ordered Hf0.5Ti1.5V3Mo2 in Cm, no. 8
functional: PET-MAD-S 1.6 (machine-learned potential)
polycrystalline transverse sound velocity: 1.967 km/s
θD^el: 267.2 K

KSnBr3 (potassium tin tribromide) in Pnma, no. 62
functional: DFT-HSE06
E_form: -1.26 eV atom⁻¹

CaGe3S4 in Pm, no. 6, +2.4% biaxial strain in the (010) plane, other dimensions held
functional: DFT-HSE06
computed E_gap: 1.22 eV

La4IrO7 in C2/m, (20-1) surface
functional: DFT-r2SCAN
work function φ: 3.45 eV

ScSb3Te6 in R-3m
functional: r2SCAN+rVV10
computed E_gap: 0.70 eV

FeWP2O8 in P21/m, no. 11
functional: r2SCAN+U
energy above hull (E_hull): 54 meV per atom
volumetric mass density: 4.95 g/cm3

beta-tungsten diphosphide
functional: OFR2
computed E_gap: 0.00 eV
observed: band gap = 0 eV (a metal, no gap)

CsCaP in P4/nmm
functional: DFT-r2SCAN
lattice parameter along the a axis: 5.083 Å
c: 8.101 Å
volumetric mass density: 3.236 g/cm3
mean nearest-neighbour distance: 3.157 Å
shortest center-to-vertex distance in the P coordination polyhedron: 2.899 Å
maximum distance from P to its first-shell neighbors: 2.899 Å

SnBa4TeBr2 in P2/m, no. 10
functional: r2SCAN+rVV10
Ba–Sn nearest-neighbor distance: 3.35 Å
Ba–Br nearest-neighbor distance: 3.45 Å
Ba–Te nearest-neighbor distance: 3.47 Å

PaAc3P2N8 in P-3m1, no. 164
functional: DFT-r2SCAN
effective mass of electrons in the (001) plane: 19 m0
electron effective mass along [001]: 6.7 m0

NbMnB4 in Immm
functional: DFT-r2SCAN
K0: 228 GPa

W5Si3(110) contact on rhombohedral Al2O3(01-12), lattice match 2
functional: r2SCAN+rVV10 with HSE06 band edges
remark: this method failed a lab check: a barrier's change between two metals on one substrate
n-type Schottky barrier height: 3.68 eV
p-type Schottky barrier height: 4.52 eV

TaAuS2 in P63/mmc, no. 194
functional: DFT-r2SCAN
real part of the dielectric function at 633 nm: 13
absorptive part ε2 of the complex permittivity for 633 nm light: 13

Cu2Sc in I4/mmm, no. 139, on the r2SCAN structure
functional: RPA
energy required to separate the solid into free neutral atoms: 3.74 eV atom⁻¹

Cr2(SO4)3 in R-3
functional: r2SCAN+U
single-crystal elastic constant C11: 117 GPa
single-crystal elastic constant C12: 21.3 GPa
single-crystal elastic constant C13: 47.6 GPa
single-crystal elastic constant C33: 108 GPa
single-crystal elastic constant C44: 57.4 GPa
single-crystal elastic constant C14: -9.3 GPa

InPd2Er in Fm-3m, no. 225
functional: DFT-r2SCAN
K0: 120 GPa